First-principles data

Ag3MnI2Cl6 (C2/m) was studied in r2SCAN+U+rVV10, where its E_hull equals 87 meV/atom, its DOS at the Fermi level equals 0.37 per eV per atom, its γ_bare equals 10.4 mJ/(mol K²), its density equals 4.70 g/cc and its energy of formation including the spin-orbit interaction equals -0.672 eV per atom.
Within r²SCAN, cubic Cr2Pt6B (chromium platinum boride) (Fm-3m) is found to have an E_hull of 33 meV/atom, a cohesive energy per atom of 5.59 eV per atom, a DOS at the Fermi level of 0.82 per eV per atom, a γ_bare of 17.46 mJ/(mol K²), a density of 16.37 g/cc and an energy of formation including the spin-orbit interaction of -0.313 eV per atom.
Within PET-OMAD-S (machine-learned potential), RuAl2 (I4/mmm) is found to have a lowest optical phonon frequency at Γ (imaginary shown as negative) of 235.4 cm-1, a mean linear thermal expansivity at 300 K of 8.956 ×10⁻⁶ K⁻¹, a linear thermal expansion coefficient perpendicular to the c axis at 300 K of 6.363 ×10⁻⁶ K⁻¹, an αc at 300 K of 14.14 ×10⁻⁶ K⁻¹, a mode-averaged Grüneisen parameter at T = 300 K of 1.690 and a Cp (300 K) of 65.94 J/(mol K). In the lab, RuAl2 (orthorhombic TiSi2 type, Fddd) shows a heat capacity of 62.01 J/(mol K) (ceramic, 300 K, laser flash).
Within r2SCAN+rVV10, rhombohedral Zn2P2S6 (R-3) is found to have a Cv(50 K) of 54 J/(mol K), a Cv(100 K) of 120 J/(mol K), a Cv(200 K) of 186 J/(mol K), a Cv(298 K) of 214 J/(mol K), a Cv(600 K) of 239 J/(mol K) and a Cv(1000 K) of 246 J/(mol K).
Within PBEsol+DMFT, D022 VPt3 (I4/mmm) is found to have a Sommerfeld coefficient of 17.344 mJ/(mol K²).
hexagonal BiPt3O8 (bismuth platinum oxide) (P63mc) was studied in r²SCAN, where its Cv(50 K) equals 40 J/(mol K), its Cv(100 K) equals 85 J/(mol K), its Cv(200 K) equals 168 J/(mol K), its Cv(298 K) equals 221 J/(mol K), its Cv(600 K) equals 276 J/(mol K) and its Cv(1000 K) equals 290 J/(mol K).
tetragonal intermetallic VMoFe2 (P4/mmm) was studied in r²SCAN, where its E_hull equals 186 meV/atom, its cohesive energy per atom equals 4.83 eV per atom, its DOS at the Fermi level equals 0.63 per eV per atom, its γ_bare equals 5.88 mJ/(mol K²) and its density equals 8.12 g/cc.
orthorhombic intermetallic RhPd6Pt5 (Immm) was studied in r²SCAN, where its E_hull equals 21 meV/atom, its cohesive energy per atom equals 4.88 eV per atom, its DOS at the Fermi level equals 1.33 per eV per atom, its γ_bare equals 37.7 mJ/(mol K²), its density equals 15.82 g/cc and its energy of formation including the spin-orbit interaction equals -0.019 eV per atom.
Within PBEsol, harmonic, perovskite LaInO3 (element: O) is found to have a ratio of upper to lower edge frequency of the lowest phonon band gap (PBEsol, 1 if no gap) of 1.02, a PBEsol zero-point energy of 51.4 meV/atom, a vibrational entropy at 298 K (PBEsol) of 123.5 J/(mol K), a normalized first moment of the O partial phonon DOS (PBEsol) of 360 cm-1, a PBEsol ⟨F⟩ of O of 140 N/m and a DFT-PBEsol per-axis ⟨u²⟩^(1/2) of O at T = 0 K of 0.0608 Å.
Within PBEsol+DMFT, monoclinic Co3NiSe8 (cobalt nickel selenide) (C2/m) is found to have a Sommerfeld coefficient of 17.78 mJ/(mol K²).
CoNi (P4/mmm) (3 + 3 superlattice) was studied in PBEsol+DMFT, where its Sommerfeld coefficient equals 26.22 mJ/(mol K²).
orthorhombic intermetallic Y2Pd5Au (Pbam) was studied in r²SCAN, where its E_hull equals 0.0 meV/atom, its cohesive energy per atom equals 4.93 eV per atom, its DOS at the Fermi level equals 0.18 per eV per atom, its γ_bare equals 3.36 mJ/(mol K²), its density equals 10.8 g/cc and its energy of formation including the spin-orbit interaction equals -0.908 eV per atom.
hexagonal Nb4GaC3 (niobium gallium carbide) (P63/mmc) was studied in r²SCAN, where its S_vib(50 K) equals 8.0 J/(mol K), its S_vib(100 K) equals 39.2 J/(mol K), its S_vib(200 K) equals 106.4 J/(mol K), its S_vib(298 K) equals 162.4 J/(mol K), its S_vib(600 K) equals 283.2 J/(mol K) and its S_vib(1000 K) equals 380.0 J/(mol K).
face-centered cubic Zr was studied in GGA-PBEsol, where its mean linear thermal expansivity at 300 K equals 7.356 ×10⁻⁶ K⁻¹, its mode-averaged Grüneisen parameter at T = 300 K equals 1.135, its Cp (300 K) equals 25.48 J/(mol K) and its absolute entropy at 298.15 K equals 43.14 J/(mol K). As measured, Zr (P63/mmc) has a Grüneisen parameter of 0.77 (at normal volume (V/V0 = 1)) and a standard entropy of 38.99 J/(mol K) (298.15 K). As measured, Zr (α (hcp), P63/mmc) has a linear thermal expansion coefficient of 5.89 10⁻⁶/K (298 K, bulk average). As measured, Zr (α, P63/mmc) has a heat capacity of 6.06 cal/(mol K) (298 K).
glassy Al0.57Si0.23Mg0.2Ox was studied in r2SCAN+rVV10 (remark: a learned potential made the glass), where its vibrational entropy at 300 K equals 1.67 k_B per atom and its zero-point energy equals 91.8 meV/atom.
rhombohedral intermetallic NbAl3 (R-3m) was studied in PBEsol+DMFT, where its Sommerfeld coefficient equals 5.388 mJ/(mol K²).
a hexagonal intermetallic Mg2RuIn(0001) slab (P63/mmc) (8.3 Å thin film) was studied in PBEsol+DMFT, where its Sommerfeld coefficient equals 5.268 mJ/(mol K²).
tetragonal MgSnP2 (magnesium tin phosphide) (I-42d) was studied in GGA-PBEsol, where its mean linear thermal expansivity at 300 K equals 3.247 ×10⁻⁶ K⁻¹, its mode-averaged Grüneisen parameter at T = 300 K equals 0.398, its Cp (300 K) equals 88.92 J/(mol K) and its absolute entropy at 298.15 K equals 115.72 J/(mol K).
Within r²SCAN, monoclinic intermetallic Cu4AuZn (P21/m) is found to have an E_hull of 9 meV/atom, a cohesive energy per atom of 3.49 eV per atom, a DOS at the Fermi level of 0.27 per eV per atom, a γ_bare of 3.84 mJ/(mol K²), a density of 11.15 g/cc and an energy of formation including the spin-orbit interaction of -0.081 eV per atom.
Within r2SCAN+rVV10, Cs2PdI2Br4 (I4/mmm) is found to have a S_vib(50 K) of 116.1 J/(mol K), a S_vib(100 K) of 232.2 J/(mol K), a S_vib(200 K) of 373.5 J/(mol K), a S_vib(298 K) of 459.9 J/(mol K), a S_vib(600 K) of 615.6 J/(mol K) and a S_vib(1000 K) of 729.9 J/(mol K).
orthorhombic intermetallic Y6Rh5Ga (Immm) was studied in r²SCAN, where its E_hull equals 42 meV/atom, its cohesive energy per atom equals 5.38 eV per atom, its DOS at the Fermi level equals 0.49 per eV per atom, its γ_bare equals 13.8 mJ/(mol K²) and its density equals 7.57 g/cc.
Within r2SCAN+U, CrMoO3 (R-3) is found to have a S_vib(50 K) of 2.5 J/(mol K), a S_vib(100 K) of 13.5 J/(mol K), a S_vib(200 K) of 45.5 J/(mol K), a S_vib(298 K) of 78.0 J/(mol K), a S_vib(600 K) of 151.0 J/(mol K) and a S_vib(1000 K) of 211.5 J/(mol K).
Within r²SCAN, Mg2HfO4 (C2/m) is found to have a lowest optical phonon frequency at Γ (imaginary shown as negative) of 145.7 cm-1, a mean linear thermal expansivity at 300 K of 6.891 ×10⁻⁶ K⁻¹, a mode-averaged Grüneisen parameter at T = 300 K of 1.233, a Cp (300 K) of 129.99 J/(mol K) and an absolute entropy at 298.15 K of 120.26 J/(mol K).
delafossite YbAgO2 was studied in r²SCAN, where its Cv(50 K) equals 26.8 J/(mol K), its Cv(100 K) equals 45.6 J/(mol K), its Cv(200 K) equals 70.8 J/(mol K), its Cv(298 K) equals 83.6 J/(mol K), its Cv(600 K) equals 95.2 J/(mol K) and its Cv(1000 K) equals 98.0 J/(mol K).